Calculated properties

According to PET-OMat-S (machine-learned potential), NaCl-type SrSe (under biaxial strain of -3.6% in the (001) plane) has a lattice thermal conductivity at 300 K, averaged over x, y and z of 16.74 W/(m K), a κL perpendicular to c at 300 K of 19.97 W/(m K), a c-axis lattice thermal conductivity at 300 K of 10.27 W/(m K) and a lattice thermal conductivity (κxx + κyy + κzz)/3 at 300 K with one isotope per element of 17.68 W/(m K).
In the lab, NaBiTe2 (alloy, Fm-3m) shows a thermal conductivity of 0.64 W/(m K) (300 K). At the PET-OMat-S (machine-learned potential) level, NaBiTe2 (R-3m) shows a lattice thermal conductivity at 300 K, averaged over x, y and z of 0.866 W/(m K), a κL perpendicular to c at 300 K of 1.009 W/(m K), a c-axis lattice thermal conductivity at 300 K of 0.581 W/(m K) and a lattice thermal conductivity (κxx + κyy + κzz)/3 at 300 K with one isotope per element of 0.869 W/(m K).